Simulation summary

Task: estimate the G0W0 with spin-orbit coupling result for tetragonal BaXeF8 in I-4.
Answer: calculated band gap 6.5 eV

Q: What does HSE06 give for orthorhombic SiHBr in Pmmn?
A: The calculated minimum direct band gap is 3.34 eV.

Task: estimate the r²SCAN result for orthorhombic IrTiSi in Pnma.
Answer: density ρ 10.27 g/cm³, cohesive energy per atom 6.56 eV per atom and Fermi-level density of states 0.75 per eV per atom

Q: What does r²SCAN give for Fe5Co7Si8 in P2/m?
A: The maximum local magnetic moment is 2.95 Bohr magnetons, the saturation magnetisation μ_0M_s is 0.83 T, the modulus of the electron spin polarization P(EF) is 98 % and the energetic preference for ferromagnetism over the lowest-lying alternative ordering is 48 meV per magnetic atom.

Q: What does PBEsol, from the optical spectrum give for orthorhombic AuRbCs in Cmcm (wavelength: 555, thickness: 200)?
A: The ωp,intra is 2.34 eV.

Q: What does LDA give for a sheet of hexagonal NbSSe in P63mc (2L) (remark: doubtful)?
A: The workfunction is 6.0 eV.

Task: estimate the PBE result for rhombohedral VMg2B6 in R-3m.
Answer: shear modulus μ 152 GPa and elastic modulus 351 GPa

Q: What does PET-OMAD-S (machine-learned potential) give for dolomite (MgCaC2O6)?
A: The VRH shear modulus G is 44.52 GPa, the VRH Young's modulus is 115.2 GPa, the C11 is 200.9 GPa, the C12 is 70.51 GPa, the C13 is 58.02 GPa and the C33 is 106.8 GPa.
In experiments on MgCaC2O6 (R-3), the shear modulus is 45.7 GPa (295 K, Voigt-Reuss-Hill average of measured elastic constants), the Young's modulus is 116.6 GPa (dolomite), the C11 is 205 GPa (ultrasonic), the C12 is 71 GPa (dolomite), the C13 is 57.4 GPa (dolomite) and the C33 is 113 GPa (dolomite, 298 K).

Task: estimate the PET-OMAD-S (machine-learned potential) result for rhombohedral SnPbSeTe in R3m (remark: without LO-TO splitting).
Answer: highest-frequency Γ mode without LO–TO splitting 120 cm^-1

Task: estimate the r2SCAN+rVV10 result for triclinic K3ReO2C4N4 in P-1 (remark: without LO-TO splitting).
Answer: highest-frequency Γ mode without LO–TO splitting 2192 cm^-1

Q: What does PBE+D3(BJ) give for BaCO3 in R3m (+1.5% uniaxial strain along [0001])?
A: The mean atomic volume is 15 A^3/atom.
In the lab, unstrained BaCO3 (Pnma) shows a volume of 15.23 Å³/atom (diffraction).

Q: What does r2SCAN+D4 give for orthorhombic RhTe3 in Pnnm?
A: The net transport spin polarization along the majority-spin direction is 0.0 %, the root mean square Fermi velocity is 3.64 10⁵ m/s, the lowest plasma frequency ωp along any direction is 1.75 eV, the ωp,max is 3.44 eV, the ρλ product is 30.0 10⁻¹⁶ Ω m² and the resistivity–mean free path product along the most favorable axis is 18.3 10⁻¹⁶ Ω m².

Task: estimate the PBEsol result for Ba3Sr3Sn2S2 in P-4m2.
Answer: calculated band gap 0.0 eV

Q: What does r2SCAN, of the electrons alone, at long wavelengths give for tetragonal TiBaN2 in P4/nmm?
A: The birefringence magnitude is 0.247 and the refractive index is 2.770.

Task: estimate the LDA result for hexagonal Be4KSbO7 in P63mc (compare: mixture).
Answer: V0 (LDA) 8.69 A^3/atom and LDA formation energy -2.663 eV per atom

Q: What does r²SCAN give for monoclinic Te4O11F2 in C2/c?
A: The density ρ is 6.28 g/cm³, the formation energy ΔEcp relative to the most competing phases is 53 meV atom⁻¹ and the cohesive energy per atom is 3.53 eV per atom.

Q: What does r2SCAN+rVV10 give for monoclinic ScTeCl in C2/m?
A: The E_form is -1.9 eV per atom.

Task: estimate the MACE-MPA-0 (machine-learned potential) result for anatase-type tin dioxide in I41/amd.
Answer: E − E_rutile 74.41 meV atom⁻¹

Task: estimate the LDA result for antifluorite magnesium silicide ((001)-plane biaxial strain: -2.4%, cell clamped out of plane).
Answer: energy difference ΔE with respect to the unstrained lattice 11.81 meV atom⁻¹ and mean in-plane normal stress in the tension-positive convention -4.026 GPa

Task: estimate the r2SCAN+rVV10 result for orthorhombic Mg3Rb2GeP4 in C222.
Answer: density ρ 2.91 g/cm³ and cohesive energy per atom 3.19 eV per atom

Q: What does PBEsol give for berlinite (aluminum phosphate)?
A: The total (electronic + ionic) dielectric constant is 5.
In experiments on it, the static permittivity is 4.55 (in the basal plane, two-terminal capacitance).

Task: estimate the r2SCAN+D4 result for Cl_Se (site 1 of 3) in trigonal Sb2TeSe in P3m1 (site fraction 1/12) (remark: doubtful).
Answer: substitution energy E_sub 0.1 eV

Q: What does PBE give for Fe2CoGa in P-43m?
A: The density ρ is 8.47 g/cm³, the formation energy ΔEcp relative to the most competing phases is 26 meV atom⁻¹, the cohesive energy per atom is 4.52 eV per atom and the Fermi-level density of states is 0.90 per eV per atom.

Q: What does PBEsol give for Pt4AlSi in P4/mmm?
A: The density ρ is 14.92 g/cm³ and the Fermi-level density of states is 0.14 per eV per atom.